First-principles data

Calculations on ScBi3Sb2Te9 in P3m1 with vdW-DF2 yield a volume per atom of 38 Å³/atom.
Calculations on InLiNbRh in F-43m with DFT-HSE06 yield a bulk modulus K of 155 GPa.
With DFT-r2SCAN, we obtain for Si4GeSn3 in Cm (-2% uniaxial strain along [100]) a ΔE vs. the undeformed cell of 3.786 meV per atom and a uniaxial normal stress (compression negative) of -2.397 GPa.
As measured, ScN (Fm-3m) has a highest zone-centre phonon of 340.7 cm⁻¹ (film, spectroscopic ellipsometry). Calculations on ScN in R3m with DFT-PBEsol (remark: without LO-TO splitting) yield a highest-frequency Γ mode without LO–TO splitting of 674 1/cm.
Calculations on FeMg3Y4 in P4/mmm with DFT-r2SCAN yield an interband ε_2 at 0.5 eV of 58, an interband ε_2 at 0.75 eV of 33, an interband ε_2 at 1 eV of 21, an interband ε_2 at 1.25 eV of 19, an interband ε_2 at 1.5 eV of 18 and an interband ε_2 at 2 eV of 14.
Calculations on the (101) surface of BiInSn3 in P2_1/m with RPBE yield an E_vac − E_F of 3.9 eV.
Calculations on the (001) surface of Ag2As2Ba in I4/mmm (a half layer of Ba termination above As) with DFT-r2SCAN yield an E_vac − E_F of 2.3 eV.
With DFT-r2SCAN, we obtain for SrAgSbS3 in P21/m an electric field gradient V_zz at Ag of 5.16 ×10²¹ V/m², an Ag quadrupolar asymmetry parameter η_Q of 0.11, an electric field gradient V_zz at Sr of 4.83 ×10²¹ V/m², a Sr quadrupolar asymmetry parameter η_Q of 0.34, a magnitude of C_Q(Sr) of 35.6 MHz and a frequency of the uppermost Sr NQR line of 5.88 MHz.
Calculations on hcp ruthenium with DFT-r2SCAN yield a (s11 + s12) at T = 0 K of 1.43 1/TPa, an elastic compliance S13 at 0 K of -0.38 1/TPa and an elastic compliance S33 at 0 K of 1.67 1/TPa.
With r²SCAN with HSE06 band edges, we obtain for a missing As atom (v_As) in As4Ga4SZn in R3m (site 3a at 0 0 0.95, in the growth that favours it most) (remark: further charges may be stable) a formation energy (E_F = E_g/2) of 2.51 eV.
With DFT-r2SCAN, we obtain for NbMoAl6 in P4/mmm a plasma energy of 1.69 eV, an rms Fermi velocity ⟨v_F²⟩^(1/2) of 4.13 ×10⁵ m/s, a ρλ of 76.5 ×10⁻¹⁶ Ω m², a lowest plasma frequency ω_p of 1.48 eV, a largest principal plasma frequency of 2.05 eV and a product of bulk resistivity and mean free path (ρ_0λ) along the optimal axis of 57.2 ×10⁻¹⁶ Ω m².
When C2CaK2O6 (R-3m) is measured, the volume is 13.83 Å³/atom (diffraction). With rev-vdW-DF2, we obtain for C2CaK2O6 in R-3m a volume per atom of 14 Å³/atom.
With DFT-r2SCAN, we obtain for Y2BiGaO7 in P-1 a net magnetization of 0.0 Bohr magnetons per atom.
With r²SCAN+rVV10, we obtain for amorphous Si49Te51 (remark: a learned potential made the glass) a harmonic phonon specific heat at 500 K of 0.303 J g⁻¹ K⁻¹ and a harmonic phonon specific heat at 600 K of 0.307 J g⁻¹ K⁻¹.
Calculations on Ag3Sc3ZrS8 in R-3m with DFT-r2SCAN yield an electric field gradient V_zz at Ag of -2.15 ×10²¹ V/m², an Ag quadrupolar asymmetry parameter η_Q of 0.18, an electric field gradient V_zz at Sc of 0.41 ×10²¹ V/m², a Sc quadrupolar asymmetry parameter η_Q of 0.17, a magnitude of C_Q(Sc) of 2.20 MHz and a frequency of the uppermost Sc NQR line of 0.471 MHz.
With r²SCAN+rVV10, we obtain for a film of rhombohedral Ge4As2Te7(0001) on cubic PbF2(111) a work per unit area to separate the interface into two free surfaces of 0.35 J/m2, a minimum atom–atom distance between film and substrate of 3.51 Å and an interfacial dipole shift of 0.08 eV.
Calculations on a film of orthorhombic BiF3(010) on cubic GaN(100) with r²SCAN+rVV10 yield a work per unit area to separate the interface into two free surfaces of 2.85 J/m2, a minimum atom–atom distance between film and substrate of 1.89 Å and an interfacial dipole shift of -1.45 eV.
With r²SCAN+rVV10, we obtain for a self-localized hole in AgAl2CuTe4 in I-42m (remark: no self-trapped carrier was found) a polaron self-trapping energy of 0.00 eV.
Calculations on Ba2STe in R-3m with TASK yield a theoretical minimum direct band gap of 3.301 eV.
With r²SCAN+rVV10, we obtain for R-3m Bi2Te3(0001) on R-3c LaAlO3(01-12) a minimum atom–atom distance between film and substrate of 2.05 Å.
Calculations on FeInTe2 in Fdd2 with r²SCAN+rVV10 yield a modulus of rigidity (G) of 10 GPa and an E of 26 GPa.
With r²SCAN+rVV10, we obtain for amorphous Hf56La35Si9 oxide (remark: a learned potential made the glass; this method failed its lab check; its conductivities tend to be low) an Allen–Feldman thermal conductivity κ_AF at T = 100 K of 0.397 W/mK, an Allen–Feldman thermal conductivity κ_AF at T = 150 K of 0.532 W/mK, an Allen–Feldman thermal conductivity κ_AF at T = 200 K of 0.630 W/mK, an Allen–Feldman thermal conductivity κ_AF at T = 250 K of 0.698 W/mK, an Allen–Feldman thermal conductivity κ_AF at T = 400 K of 0.804 W/mK and an Allen–Feldman thermal conductivity κ_AF at T = 500 K of 0.835 W/mK.
Calculations on GeW2 in P4/mmm with DFT-r2SCAN yield a density ρ of 15.79 g/cm^3, a ΔE vs. competing phases of 90 meV per atom, a cohesive energy (E_coh) of 6.51 eV/atom and a density of states at the Fermi energy of 0.31 per eV per atom.
With DFT-r2SCAN, we obtain for the (10-10) surface of C2GaTi3 MAX phase a surface energy σ of 2.1 J/m2.
With PET-MAD-S 1.6+D3(BJ) (machine-learned potential), we obtain for AlO6ScZn3 in R3m a bulk modulus K of 173 GPa.
Calculations on Al6CoSr in P4/mmm with DFT-r2SCAN yield an unscreened Drude ħω_p of 4.86 eV, a lowest bare plasma energy over all polarisations of 3.83 eV, a lowest plasmon energy of 14.35 eV, a solar absorptance at zero transmittance of 40 %, a visible transmittance T_vis at a film thickness of 10 nm of 21 % and a width of the hyperbolic region of 0.00 eV.
With DFT-r2SCAN, we obtain for SrAl2SiO6 in C2/c an energy above the hull (EAH) of 72 meV per atom, a cohesive energy (E_coh) of 6.30 eV/atom and a density ρ of 3.37 g/cm^3.
With r²SCAN shifted to the HSE06 gap, we obtain for CuScSe3Sr in P2_1/m a long-wavelength limit of the optical refractive index n_∞ of 2.63, an electronic contribution to the dielectric constant of 6.92, a real refractive index (589 nm) of 2.95, a long-wavelength Δn of 0.180, an optical birefringence at 589 nm of 0.342 and a direct absorption onset at α = 1 μm⁻¹ of 2.16 eV.
With DFT-r2SCAN, we obtain for Ga8Mn5 in R3m a bulk modulus K of 76 GPa.
Calculations on a film of orthorhombic Cu2SnTe3(010) on SiO2(100) (P4_12_12) with r²SCAN+rVV10 yield a minimum atom–atom distance between film and substrate of 1.95 Å.
Calculations on the AlSi–ZrO2 interface with DFT-r2SCAN (remark: a learned potential made the glass; this method failed a lab check: effective work function on HfO₂) yield a Φ_m,eff of 3.673 eV.
With r²SCAN+rVV10, we obtain for Ag2CeK2Se4 in C2/m a closest Ag–Se contact distance of 2.62 Å, a closest Ce–Se contact distance of 2.88 Å and a closest K–Se contact distance of 3.33 Å.